Simulation summary

Within r2SCAN, Ba₃Zn₅Sc₂O₁₁ (space group #216) is found to have an elastic constant (C11) of 164 GPa, an elastic constant (C12) of 89.3 GPa and an elastic constant (C44) of 62.8 GPa.
Pm-3n Nb3Pt(110) on Fm-3m PbSe(110) was studied in r2SCAN+rVV10, where its shortest distance across equals 2.57 Å.
full-Heusler TiCo₂Si was studied in r2SCAN (remark: without LO-TO splitting), where its top optical phonon equals 328 cm⁻¹.
Nb₄AuC₂S (space group #187) was studied in r2SCAN, where its shear modulus equals 97.4 GPa, its Young's modulus equals 252 GPa, its Poisson ratio equals 0.29, its density equals 9.02 g/cm³, its hydrostatic bulk modulus equals 202 GPa and its universal anisotropy index equals 0.22.
When N2 (Pa-3) is measured, the optical gap is 8.5 eV (film, 6 K, VUV absorption). alpha-N (space group Pa-3) (at 4.5 GPa) was studied in HSE06+D3, where its calculated smallest direct gap equals 8.905 eV.
SrCaMg2Si2 (space group P-3m1) was studied in r2SCAN, where its reflectance (450 nm) equals 50 %, its reflectance (550 nm) equals 53 %, its reflectance (633 nm) equals 53 % and its reflectance (650 nm) equals 53 %.
Within DD-RSH-CAM, a cesium antisite on the thulium site in CsTmS₂ (space group #166) (remark: further charges may be stable; 4f levels left out) is found to have a transition level above valence band (-1/-2) of 1.22 eV and a transition level below conduction band (-1/-2) of 2.46 eV.
Within r2SCAN+U, Cu2NiF9 (space group C2) (remark: without LO-TO splitting) is found to have a top optical phonon of 634 cm⁻¹.
FeCoNi2 (space group I4/mmm) was studied in r2SCAN + spin-orbit coupling, where its spin magnetisation equals 1.59 T.
Within HSE06 with spin-orbit coupling, on the junction's k-mesh, In₂Te₂Se (space group #9) is found to have a calculated band gap of the junction's crystal, with spin-orbit coupling of 1.49 eV.
Within r2SCAN shifted to the HSE06 gap, magnesium nitrate (space group #29) is found to have a refractive index at long wavelengths of 1.62, an electronic permittivity of 2.63, a refractive index at 589 nm of 1.65, a birefringence at long wavelengths of 0.024, a birefringence at 589 nm of 0.025 and a Abbe number of 38.
Within r2SCAN, Ag₈Au₄Ge (space group #6) is found to have a mean Bader basin volume (Ag) of 16.7 Å³, a mean Bader basin volume (Au) of 19.9 Å³ and a mean Bader basin volume (Ge) of 16.4 Å³.
Ca₄IrO₆ (space group #167) (T = 300 K) was studied in r2SCAN, where its median free path (heat carriers) equals 19 nm, its median speed (heat carriers) equals 3.1 km/s and its median lifetime (heat carriers) equals 4.4 ps.
Ti₃GaN (space group #221) was studied in r2SCAN, where its volume equals 13.7 Å³ per atom.
Within r2SCAN, a (100)-oriented surface of Mn₁₀Zn₂C₅ (space group #12) is found to have a surface energy of 1.68 J/m².
Within r2SCAN+rVV10, BiZn₂Mn₂GaTe₄ (space group #31) is found to have a net moment of 0.00 μB per atom.
Within PBEsol, GeSi₄C₅ (space group #8) (remark: without LO-TO splitting) is found to have a top optical phonon of 907 cm⁻¹.
Within HSE06, interstitial Nb in Au3NbTe4 (space group P-43m) is found to have a transition level above valence band (+2/+1) of 0.16 eV, a transition level below conduction band (+2/+1) of 1.42 eV, a transition level above valence band (+1/0) of 1.09 eV, a transition level below conduction band (+1/0) of 0.49 eV, a transition level above valence band (0/-1) of 1.27 eV and a transition level below conduction band (0/-1) of 0.31 eV.
Ag3VO4 (space group C2/c) was studied in r2SCAN, where its field gradient Vzz (V) equals 1.86 ×10²¹ V/m², its field gradient's asymmetry (V) equals 0.45, its quadrupole coupling size (V) equals 2.34 MHz and its highest NQR line (V) equals 0.490 MHz.
Within HSE06+D3, C15 HfV₂ (space group #227) is found to have a spin moment of V of 1.57 μB.
Within r2SCAN, Mn₆NiPdN₂ (space group #123) is found to have an energy of formation of -0.45 eV per atom.
Within r2SCAN+rVV10, the Co₂Si(101)/PbSe(111) interface is found to have a shortest distance across of 2.27 Å and an interface dipole of 1.50 eV.
CsCu₃Sc₂S₅ (space group #63) was studied in r2SCAN, where its electron mass (along a) equals 0.58 m_e, its electron mass (along b) equals 4.0 m_e and its electron mass (along c) equals 27 m_e.
Within r2SCAN+rVV10, brannerite-type magnesium metavanadate (T = 600 K) is found to have a median speed (heat carriers along the worst direction) of 1.9 km/s and a median lifetime (heat carriers along the worst direction) of 1.2 ps.
Within r2SCAN, Ba2PaO4 (space group Pbam) is found to have a volume of 18.6 Å³ per atom.
Ag₂CuSbO₄ (space group #14) was studied in r2SCAN+rVV10, where its energy of formation equals -0.89 eV per atom.
Within a dielectric-dependent hybrid + spin-orbit coupling, the KNbₓSb₁₋ₓO₃ (x = 0.75)/LaGaO₃ heterojunction on a (001) KTaO₃ substrate is found to have a hole barrier from the first layer into the second of -0.197 eV, a calculated first layer's gap of 3.19 eV and a calculated second layer's gap of 5.46 eV.
Cu2HgSnTeS3 (space group Cm) was studied in HSE06 + spin-orbit coupling, where its electron mass in the lightest direction equals 0.097 m_e, its electron mass in the heaviest direction equals 0.13 m_e, its electron density of states mass equals 0.10 m_e, its effective density of conduction states at 300 K equals 8.4e+17 per cm³, its hole mass equals 0.59 m_e and its hole mass in the lightest direction equals 0.29 m_e.
Within r2SCAN, SrY₂Ni₄Ga₂ (space group #12) is found to have a lattice constant a of 10.33 Å, a lattice constant b of 4.104 Å, a lattice constant c of 7.982 Å, a density of 6.362 g/cm³, a mean distance to the nearest neighbour of 2.560 Å and a β of the conventional cell of 99.38 °.
Within r2SCAN, a (001)-oriented surface of 6H-perovskite Ba₃LaIr₂O₉ (a half layer of BaO termination above O) is found to have an outer atoms move out from slab middle (O) of 0.19 Å and an outer atoms move out from slab middle (Ba) of 0.17 Å.
Within r2SCAN, La₂RuAl (space group #185) is found to have a permittivity at 633 nm (ε1) of 5.3 and a permittivity at 633 nm (ε2) of 22.
C₁₉H₁₇ClO₂ (space group #2) was studied in r2SCAN+rVV10, where its electrons per atom (filled shells, C 2p) equals 2.8, its band centre from the valence band top (filled shells, C 2p) equals -4.96 eV, its electrons per atom (filled shells, H 1s) equals 0.7, its band centre from the valence band top (filled shells, H 1s) equals -5.60 eV, its electrons per atom (filled shells, O 2p) equals 4.4 and its band centre from the valence band top (filled shells, O 2p) equals -4.32 eV.